DFT results

Crystal & Space group & System & Theory & Result & experiment \\
\hline
C$_6$H$_{12}$N$_2$O$_5$S & No. 2 & - & r2SCAN+rVV10 & volume 8 Å³/atom & volume 8.58 Å³/atom (100 K, diffraction) \\
Si$_7$C & No. 215 & - & r2SCAN's bands fitted to HSE06's (with spin-orbit coupling) & band gap of the bands used, in HSE06 with spin-orbit coupling, negative for an overlap 0.21 eV & - \\
La3SbO7 & Cmcm & holes & r2SCAN+SOC & Seebeck coefficient at 600 K (doping 1e+18 per cm³) 705 μV/K; Seebeck coefficient at 600 K (doping 1e+19 per cm³) 507 μV/K; Seebeck coefficient at 600 K (doping 1e+20 per cm³) 311 μV/K; Seebeck coefficient at 600 K (doping 1e+21 per cm³) 132 μV/K & - \\
BiInS$_2$ & No. 11 & - & r2SCAN+rVV10 & energy of formation -0.6 eV/atom & - \\
Ca$_5$Pt$_4$ & No. 12 & (001)-plane biaxial strain: +2.25% & PBEsol & energy relative to the unstrained cell 5.730 meV/atom; mean in-plane stress, positive in tension 1.782 GPa & - \\
Zn2Ga5Al2 & P-1 & - & r2SCAN & energy of formation 0.1 eV/atom & - \\
Cs$_2$MnF$_4$ & No. 139 & - & WC & volume 19 Å³/atom & - \\
orthopyroxene MgGeO$_3$ & - & - & r2SCAN & energy above hull 6 meV/atom; cohesive energy 5.17 eV/atom; density 4.27 g/cm³ & MgGeO3 (ilmenite, R-3): density 4.97 g/cm³ \\
Zr$_3$V$_2$Ga$_6$ & No. 59 & - & r2SCAN & states at the Fermi level per eV per atom of its element (Zr 4d) 0.61; states at the Fermi level per eV per atom of its element (V 3d) 0.68; states at the Fermi level per eV per atom of its element (Ga 4s) 0.014; states at the Fermi level per eV per atom of its element (Ga 4p) 0.16 & - \\
TiRhSn & P-62m & - & r2SCAN & states at the Fermi level 0.34 per eV per atom & - \\
La$_2$PtTe & No. 166 & - & HISS & volume 31 Å³/atom & - \\
Sc$_4$RhGa$_3$ & No. 123 & - & r2SCAN & permittivity at 633 nm (ε1) -0.80; permittivity at 633 nm (ε2) 23 & - \\